{"compound": "Co2AlGe2", "space_group": "P-3m1, No. 164", "method": "r²SCAN", "bulk elastic modulus [GPa]": 152}
{"compound": "Ba7ZnW8O32", "space_group": "P1, No. 1", "method": "r²SCAN", "bulk elastic modulus [GPa]": 52}
{"compound": "BaSr4Cu2N4", "space_group": "P4/ncc, No. 130", "method": "r²SCAN", "bulk elastic modulus [GPa]": 56}
{"compound": "Tb4Fe2Ni2C4H", "space_group": "P42/mmc, No. 131", "method": "r²SCAN", "bulk elastic modulus [GPa]": 136}
{"compound": "Cr3Al", "space_group": "Pm-3n", "method": "r²SCAN", "bulk elastic modulus [GPa]": 88}
{"compound": "Nb6WSn", "space_group": "Pm-3", "method": "r²SCAN", "bulk elastic modulus [GPa]": 189}
{"compound": "Ga2Al3SeI9", "space_group": "R-3, No. 148", "method": "r²SCAN", "bulk elastic modulus [GPa]": 7}
{"compound": "behoite (Be(OH)2)", "method": "r²SCAN", "bulk elastic modulus [GPa]": 57}
{"compound": "AgMg2AlS4", "space_group": "I-42m, No. 121", "method": "r²SCAN", "bulk elastic modulus [GPa]": 64}
{"compound": "Sc2CuGa3", "space_group": "P3m1", "method": "r²SCAN", "bulk elastic modulus [GPa]": 94}
{"compound": "Zr2N", "space_group": "P42/mnm, No. 136", "method": "PET-OMAD-S (machine-learned potential)", "bulk elastic modulus [GPa]": 169}
{"compound": "CH4Co2O7P2", "space_group": "C2/c, No. 15", "method": "r2SCAN+rVV10", "bulk elastic modulus [GPa]": 81}
{"compound": "BaCa3Zn2", "space_group": "P4mm, No. 99", "method": "PET-OMat-S (machine-learned potential)", "bulk elastic modulus [GPa]": 20}
{"compound": "Ti3TcRh2", "space_group": "P4/mmm", "method": "r²SCAN", "bulk elastic modulus [GPa]": 210}
{"compound": "Y4CTe2S", "space_group": "P2/m, No. 10", "method": "r²SCAN", "bulk elastic modulus [GPa]": 82}
{"compound": "CuMnO2", "space_group": "C2/m, No. 12", "method": "HSE06", "bulk elastic modulus [GPa]": 120, "observed": "bulk modulus = 116 GPa (monoclinic distorted delafossite, powder, synchrotron XRD in diamond anvil cell)"}